Simulation summary

compound	symmetry	case	method	remark	result	experiment
Ru5Pt4	I4/mmm	-	r2SCAN meta-GGA	-	compression modulus 304 GPa	-
Y₄AsTe₃	R3̄m, rhombohedral	-	r2SCAN+rVV10	-	compression modulus 70 GPa	-
La3Cu2	Fmmm	-	r2SCAN meta-GGA	-	a 5.189 angstrom; b-axis length 5.190 angstrom; lattice parameter c 20.10 angstrom; density 6.672 g/cm3; mean nearest-neighbour distance 3.126 angstrom; mean bond length at the Cu site for 8-fold coordination 3.140 angstrom	-
CaAu5Ga2	Immm	-	r2SCAN meta-GGA	-	ε′(633 nm) -14; dielectric loss factor ε″ at 633 nm wavelength 17	-
UIrAl	P6̄2m, hexagonal	-	DFT-LDA	-	DOS near E_F (about ±0.2 eV) 1.729 states/eV per atom; spin polarization near the Fermi level 50.55 %; largest on-site spin moment 1.223 μ_B	ordered moment 0.93 μB (for U, neutron diffraction)
ZrPtGa	P6̄2m, hexagonal	-	r2SCAN meta-GGA	-	calculated fundamental gap including spin–orbit effects 0.00 eV	-
Ti3S	Cmcm	-	HSE06 hybrid DFT	-	DOS near E_F (about ±0.2 eV) 0.388 states/eV per atom	-
NaAg₂Cl₅	Cmcm, orthorhombic	-	HSE06 hybrid DFT	-	largest unsigned sphere-projected magnetic moment among silver sites 0.37 μ_B; largest unsigned sphere-projected magnetic moment among chlorine sites 0.12 μ_B	-
InSi4P	C2	(11-1) surface	r2SCAN meta-GGA	may be polar	E_surf 0.82 J/m2	-
CsCeGeS₄	P2₁/m, monoclinic	-	r2SCAN+rVV10	-	density of states effective mass for electrons 28 m0; effective conduction band density of states (300 K) 3.7e+21 per cm³; energy separation to the next conduction band of the same spin 0.01 eV; m_dh* 22 m0; valence band effective density of states N_v at 300 K 2.6e+21 per cm³; energy offset ΔE to the next same-spin valence band 0.02 eV	-
Fm3̄m TbTe(100)/I4/mmm Ba₂ZrS₄(001)	-	-	r2SCAN+rVV10	-	smallest cross-interface atomic separation 2.63 angstrom; interface dipole 0.45 eV	-
LiAlO₂ (lithium aluminium oxide)	P6₃/mmc, hexagonal	at p = 12 GPa	GLLB-SC	-	electron band mass 0.59 m0	-
Ca₄Ru	Ibam, orthorhombic	-	r2SCAN+rVV10	-	product of resistivity and electron mean free path along the least favourable axis 20.1 ×10⁻¹⁶ Ω m²	-
Y₂Sc₅Zr	Pbam, orthorhombic	-	r2SCAN meta-GGA	-	product of resistivity and electron mean free path along the least favourable axis 36.3 ×10⁻¹⁶ Ω m²	-
rutile GeO2	P42/mnm	Ga on Ge's site next to Ga on Ge's site	HSE06 hybrid DFT	-	association energy (Fermi energy at the valence band edge, positive if bound) 0.24 eV; association energy (Fermi energy at mid-gap, positive if bound) -0.37 eV; association energy (Fermi energy at the conduction band edge, positive if bound) -0.37 eV; association energy (neutral defects, positive if bound) 0.24 eV	-
Y7Co6Sn23	P-3m1	-	r2SCAN meta-GGA	-	Y 4d projected DOS at the Fermi level (states/eV per Y atom) 0.26; Co 3d projected DOS at the Fermi level (states/eV per Co atom) 0.52; Sn 5s projected DOS at the Fermi level (states/eV per Sn atom) 0.032; Sn 5p projected DOS at the Fermi level (states/eV per Sn atom) 0.14	-